DFT results

According to DFT (r2SCAN), CuAu-I-type platinum manganese has a ZPE-induced relative change in equilibrium volume of 0.37 % of volume, a mean atomic volume V_at (T = 300 K) of 14.85 Å³/atom, a theoretical density at a temperature of 300 K of 13.98 g/cm³, a static bulk modulus of 179 GPa, a modulus of hydrostatic compression at a temperature of 0 K of 176 GPa and a modulus of hydrostatic compression at a temperature of 300 K of 171 GPa. Experiment gives MnPt (P4/mmm) a volume of 14.66 Å³/atom (diffraction).